Computed values

La6RuBi2 (space group P-62m) / r²SCAN+rVV10 / magnetization M: 0.27 μB per atom
MgHf3Fe8 (space group R3m) / DFT (r2SCAN) / average partial charge on magnesium by Bader partitioning: 1.56 e / average partial charge on hafnium by Bader partitioning: 1.29 e / average partial charge on iron by Bader partitioning: -0.68 e
ferroelectric LiNbO3 (space group R3c), +1% biaxial strain in the (0001) plane / PET-OMat-S+D3(BJ) (machine-learned potential) / average lattice thermal conductivity at 300 K: 4.019 W m⁻¹ K⁻¹ / κ_L (⊥ c, 300 K): 3.620 W m⁻¹ K⁻¹ / c-axis component of the lattice thermal conductivity tensor at 300 K: 4.817 W m⁻¹ K⁻¹ / average κ_L at 300 K (isotopically pure): 4.026 W m⁻¹ K⁻¹; vs measured: unstrained LiNbO3 (R3c): thermal conductivity 4.6 W/(m K), thermal conductivity 4.5 W/(m K) (single crystal, in the basal plane, 300 K), thermal conductivity 4.4 W/(m K) (single crystal, along c, 300 K)
Ta6Si5 (space group Ibam) / the learned potential PET-MAD, at its own relaxed structure and not DFT's / MLIP-relaxed volume: 15.37 Å^3/atom / MLIP formation energy (MLIP-relaxed structures): -0.525 eV per atom / energy relative to competing phases from a machine-learning potential at its own optimized geometries: 84 meV per atom
Cs3Cr2Cl9 (space group P63/mmc) / r²SCAN+U+rVV10 shifted to the HSE06 gap / direct-transition absorption onset at α = 1 × 10⁴ cm⁻¹: 4.18 eV / calculated excess of the optical onset over the energy gap: 0.09 eV / direct-transition absorption onset at α = 10 × 10⁴ cm⁻¹: 4.55 eV / coefficient of direct absorption for 589 nm light: 0.00 per μm / limiting efficiency of a 0.5-micrometre-thick solar cell based on the direct absorption spectrum: 0.0 %
hexagonal TaS2(0001)/tetragonal MoB(001) interface / r²SCAN+rVV10 / work of separation (WoS): 1.30 J m-2 / minimum interfacial distance: 1.94 Å / contact potential difference (CPD): 1.44 eV
SrIn2SnO6 (space group R3), Ga substituting for Sn, 1 in 4 / DFT (r2SCAN) / length of lattice vector a: 5.593 Å / unit-cell parameter c: 14.88 Å / average distance from the impurity site to the 6 nearest atoms: 2.035 Å / per-atom volume change ΔV/V_0: -1.063 %
Zr4PtN2 (space group Cmcm) / DFT (r2SCAN) / calculated band gap with SOC: 0.00 eV
SiSeS (space group Cmmm), at 600 K / r²SCAN+rVV10 / κ_L along a: 0.49 W m⁻¹ K⁻¹ / κ_L along b: 0.35 W m⁻¹ K⁻¹ / κ_L along c: 9.1 W m⁻¹ K⁻¹
Ca3Mg3Te2O12 (space group Ia-3d), ion: Mn2+, site: Ca / a hybrid's calculation of manganese's light (HSE06 ΔSCF on r²SCAN+U's structure, scaled to measurement) / emission energy E_em of Mn²⁺: 2 eV
L21 Cu2ZrAl, one aluminum and one copper atom with their lattice sites swapped, charge: 0 / DFT (r2SCAN) / close anti-site pair energy: 1.31 eV
BaB2Se4 (space group Cccm), F on Se's site, site 8l at 0.25 0.89 0, in the growth that favours it most / r²SCAN+rVV10 with HSE06 band edges / formation energy in the +1 charge state with the Fermi level at the valence band maximum: 0.53 eV / formation energy in the -1 charge state with the Fermi level at the valence band maximum: 4.83 eV
trilithium antimonide (space group Pm-3n) / M06-HF / calculated minimum direct band gap: 5.140 eV; vs measured: Li3Sb (Fm-3m): smallest direct gap 3.1 eV (film, optical)
Rb2NaGdF6 (space group Fm-3m) / DFT (r2SCAN) / volume: 17.7 Å^3/atom
InAl3P3As (space group R3m) / SCAN (remark: doubtful: it includes the strain energy of another functional's geometry) / ΔE_f: -0.59 eV per atom
SrZn2N2 (space group P-3m1) / DFT (r2SCAN) / mean onsite force constant of the strontium atoms: 131 N/m / mean onsite force constant of the zinc atoms: 129 N/m / mean onsite force constant of the nitrogen atoms: 145 N/m
Ag2PbMnCl6 (space group R-3), neutral V_{Cl}, simulation box of 30 atoms / hybrid DFT (HSE06) (remark: doubtful) / calculated largest eigenvalue gap in the neighborhood of the Fermi level: 1.501 eV
V6FeIn (space group Pm-3) / DFT (r2SCAN) / DOS at E_F: 0.67 per eV per atom
magnesium metavanadate (space group Amm2) / DFT (r2SCAN) / Mg-site V_zz: 0.84 ×10²¹ V/m² / Mg quadrupolar asymmetry parameter η_Q: 0.97 / Mg quadrupolar coupling constant C_Q (absolute value): 4.02 MHz / position of the highest-frequency peak in the magnesium NQR spectrum: 1.07 MHz
TaRu2In (space group Fm-3m) / hybrid DFT (HSE06) / ΔE_f: -0.59 eV per atom
Ni3Sn4 (space group C2/m), at p = 5 GPa / DFT (r2SCAN) / maximum distance from Ni to its first-shell neighbors: 2.707 Å / volumetric change: -3.969 %
AsPO5 (space group C2/c), n-type conduction / HSE06 + spin-orbit coupling / S (900 K, doping 1e+18 cm⁻³): -610 μV/K / S (900 K, doping 1e+19 cm⁻³): -412 μV/K / S (900 K, doping 1e+20 cm⁻³): -223 μV/K / S (900 K, doping 1e+21 cm⁻³): -85 μV/K
junction between Al0.4375In0.5625P and AlP0.125As0.875 on GaAs(110) / HSE06 + spin-orbit coupling / valence band discontinuity ΔE_v (positive if higher in the first layer): -0.074 eV / calculated band gap E_g of the first layer: 2.103 eV / calculated band gap E_g of the second layer: 1.987 eV
MgAl2S4 on PdSe2 / r²SCAN+rVV10 / areal binding energy: 12.5 meV Å⁻² / vertical distance between the layers: 3.37 Å / interfacial dipole shift: -0.119 eV
LiMnF3 (space group P3c1) / r²SCAN+U / volume: 11.4 Å^3/atom
Si0.8Sr0.2O1.8/3C-SiC interface / dielectric-dependent PBE0 (remark: a learned potential made the glass; this method failed its lab check) / calculated electronic band gap of the insulating layer: 8.194 eV
CdI2-type nickel(IV) oxide, S_{O}, at the chemical potentials of the host's decomposition phases / r²SCAN+rVV10 with HSE06 band edges / formation energy in the 0 charge state with the Fermi level at the valence band maximum: 7.42 eV
InAlSb2 (space group I-42d), at a temperature of 300 K / r²SCAN+rVV10 / phonon thermal conductivity: 15 W m⁻¹ K⁻¹ / lattice thermal conductivity κ_pure of isotopically pure material: 15 W m⁻¹ K⁻¹ / κ_L at 100 nm grain size: 4.3 W m⁻¹ K⁻¹ / phonon thermal diffusivity: 12 mm²/s / C_V: 1.23 MJ/(m³ K) / specific-heat-weighted anharmonic phonon linewidth in percent of frequency: 0.60
FeRhIr (space group I4mm) / DFT (r2SCAN) / ε″ (interband, 0.5 eV): 175 / ε″ (interband, 0.75 eV): 108 / ε″ (interband, 1 eV): 88 / ε″ (interband, 1.25 eV): 70 / ε″ (interband, 1.5 eV): 58 / ε″ (interband, 2 eV): 37
wurtzite gallium mononitride (space group P63mc), F_{i}-S_{N} / hybrid DFT (HSE06) (remark: F_i can rearrange into a lower defect) / E_bind ((S_{N}–F_{i})^{×} from S_{N}^{•} + F_{i}′, positive means attraction): 0.61 eV
ruthenia (space group P42/mnm) / rVV10 / ΔE_f: -1.25 eV per atom; vs measured: formation enthalpy -305 kJ/mol (tetragonal, 298 K)
Al4SbAs3 (space group P-43m), Mg_{Al}, growth conditions giving the lowest defect formation energy / r²SCAN+rVV10 with HSE06 band edges (remark: further charges may be stable) / formation energy in the 0 charge state with the Fermi level at the valence band maximum: 1.30 eV / formation energy in the -1 charge state with the Fermi level at the valence band maximum: 1.43 eV